First-principles data

With DFT-HSE06, we obtain for a Nb_Hf center in Hf3O3N2 in Cmcm, No. 63 (8f (0, 0.14, 0.56)) (remark: further charges may be stable) a (+1/0) charge transition level above the VBM of 3.01 eV, a (+1/0) charge transition level below the CBM of 1.57 eV, a (0/-1) charge transition level above the VBM of 3.57 eV, a (0/-1) charge transition level below the CBM of 1.01 eV, a (-1/-3) charge transition level above the VBM of 4.31 eV and a (-1/-3) charge transition level below the CBM of 0.26 eV. Calculations on cubic Laves phase NaPt2 with DFT-r2SCAN yield a cell volume per atom of 17.6 Å3/atom. Experiment gives it a volume of 17.45 Å³/atom (diffraction). Calculations on Rb3W2Cl9 in P6_3/mmc, No. 194 with r2SCAN+U+rVV10 and HSE06 yield an ε_s of 6.0. With DFT-r2SCAN, we obtain for TiPd4Zn3 in P2_1/m, No. 11 an E_f of -0.59 eV atom⁻¹. Calculations on NiCu4Sn in Pmmn, No. 59 with DFT-r2SCAN yield a calculated energy gap of 0.00 eV. Calculations on Mg3Ag4Al2 in C2/m with DFT-r2SCAN yield a maximum ρλ over the transport axes of 18.1 ×10⁻¹⁶ Ω m². With r2SCAN+rVV10, we obtain for CsKHg2SbAs in P3m1, No. 156 a DOS at the Fermi level (SOC included) of 0.12 per eV per atom. With DFT-r2SCAN, we obtain for a random mixed crystal of Ba3VPO8 in R-3m, No. 166 an alloy mixing energy E_mix of 1.9 meV atom⁻¹, a solid-solution interaction parameter W of 0.048 eV per shared site, a theoretical density of 5.19 g/cc and a relative volume of mixing ΔV_mix/V_Vegard of 0.0 %.